Within r²SCAN+rVV10, Cu₃WSe₅ [C2] is found to have a cell volume per atom of 23.6 Å3/atom. ZrRu₃C [Pm-3m] was studied in optB86b-vdW, where its cell volume per atom equals 13.5 Å3/atom. Within PET-OMAD-S (machine-learned potential), BaSe3 [Pc] (remark: doubtful) is found to have a cell volume per atom of 30.0 Å3/atom. Experiment gives BaSe3 (P-421m) a volume of 28.15 Å³/atom (diffraction). MnCuAl₂ [P4/mmm] was studied in r2SCAN, where its cell volume per atom equals 13.3 Å3/atom. Within r2SCAN, Zr₃C [P3m1] is found to have a cell volume per atom of 18.9 Å3/atom. SrCu₄Ga₂ [I4/mcm] was studied in r2SCAN, where its cell volume per atom equals 16.2 Å3/atom. Ga₅AlN₆ [Cmmm] was studied in MS-B86bl, where its cell volume per atom equals 9.4 Å3/atom. BaThCuZnSi2 [P21/m] was studied in r2SCAN, where its cell volume per atom equals 23.3 Å3/atom. ScTaF₈ [P2₁] was studied in r²SCAN+rVV10, where its cell volume per atom equals 11.7 Å3/atom. Within r2SCAN, thorium sesquiselenide [Pnma] is found to have a cell volume per atom of 26.5 Å3/atom. Ag₂OsCl₆ [R-3] was studied in r²SCAN+rVV10, where its cell volume per atom equals 22.1 Å3/atom. L12 Pt₃Ge was studied in OFR2, where its cell volume per atom equals 15.1 Å3/atom. Ti12Sn3Bi [Pmmm] was studied in r2SCAN, where its cell volume per atom equals 18.4 Å3/atom. Nb6SnTe [Pm-3] was studied in r2SCAN, where its cell volume per atom equals 18.4 Å3/atom. Within r2SCAN, Mg2Pd9Au [P4/mmm] is found to have a cell volume per atom of 15.3 Å3/atom. Within r2SCAN, W4FeIr5 [P4/mmm] is found to have a cell volume per atom of 14.6 Å3/atom. Ca3GeSe4 [R-3m] was studied in r²SCAN+rVV10, where its cell volume per atom equals 25.0 Å3/atom. HfZr2O6 [P-3m1] was studied in MACE-MPA-0 (machine-learned potential), where its cell volume per atom equals 11.3 Å3/atom. Within AM05, Sc2CuIn3 [P3m1] is found to have a cell volume per atom of 20.7 Å3/atom. WC-type zirconium monosulfide [P-6m2] was studied in r2SCAN, where its cell volume per atom equals 17.9 Å3/atom. Measurements on ZrS (P4/nmm) find a volume of 19.88 Å³/atom (diffraction). Na₂AlGaSe₄ [I-42m] was studied in WC, where its cell volume per atom equals 22.8 Å3/atom. Within r2SCAN, Co₂Pt [Immm] is found to have a cell volume per atom of 12.5 Å3/atom. PdNiBi [P-62m] was studied in r2SCAN, where its cell volume per atom equals 17.7 Å3/atom. Within r2SCAN, CaTa2Al4 [I4/mmm] is found to have a cell volume per atom of 18.7 Å3/atom. Within r2SCAN, Hg₂CdTe₃ [I4/mmm] is found to have a cell volume per atom of 28.3 Å3/atom. In₄NP₂As [Pm] was studied in GAM, where its cell volume per atom equals 24.6 Å3/atom. K₄OsO₄ [C2/m] was studied in r2SCAN, where its cell volume per atom equals 19.0 Å3/atom. Within r²SCAN+SOC, Hg₃Se₂Te [P3m1] is found to have a cell volume per atom of 31.2 Å3/atom. W₃Rh₂Ir₃ [Immm] was studied in r2SCAN, where its cell volume per atom equals 14.6 Å3/atom. In5Al3Sb8 [R3m] was studied in PET-MAD-S 1.6 (machine-learned potential), where its cell volume per atom equals 32.8 Å3/atom. hexagonal potassium hexafluorosilicate was studied in r2SCAN, where its cell volume per atom equals 13.8 Å3/atom. Experimentally, it has a volume of 14.16 Å³/atom (diffraction). Within PET-OMAD-S (machine-learned potential), Sn₃InN₂ [P6₃/mmc] (external pressure of 16 GPa) is found to have a cell volume per atom of 15.5 Å3/atom.